Simulation summary

At the r2SCAN+U, of the electrons alone, at long wavelengths level, brannerite-type MgO6V2 (C2/m, no. 12) shows a Δn of 0.370 and a refractive index of 2.164.
According to r2SCAN, of the electrons alone, at long wavelengths, BS (R-3) has a Δn of 0.249 and a refractive index of 2.308.
According to HSE06, of the electrons alone, at long wavelengths, orthorhombic O12W3Y2 has a Δn of 0.016 and a refractive index of 1.595.
According to r2SCAN, of the electrons alone, at long wavelengths, trigonal GaGeO3 (P-31m, no. 162) has a Δn of 0.077 and a refractive index of 1.926.
According to HSE06, of the electrons alone, at long wavelengths, orthorhombic BaNb2O6 (Pbam, no. 55) has a Δn of 0.231 and a refractive index of 2.121.
At the r2SCAN, of the electrons alone, at long wavelengths level, hexagonal La2O9Si3 (P6_3/m, no. 176) shows a Δn of 0.010 and a refractive index of 1.726.
According to r2SCANh, of the electrons alone, at long wavelengths, LiAlTiO4 (P212121) has a Δn of 0.029 and a refractive index of 1.907.
Measurements on KTaO3 (Pm-3m) find a refractive index of 2.152 (single crystal, refractive index at 1539 nm). At the r2SCAN, of the electrons alone, at long wavelengths level, KTaO3 (Pm-3m) shows a Δn of 0.000 and a refractive index of 2.215.
At the r2SCAN, of the electrons alone, at long wavelengths level, monoclinic Hf3O8Sn (P2, no. 3) shows a Δn of 0.069 and a refractive index of 2.077.
According to r2SCAN, of the electrons alone, at long wavelengths, orthorhombic LaS3Sb (Pnma, no. 62) has a Δn of 0.462 and a refractive index of 2.928.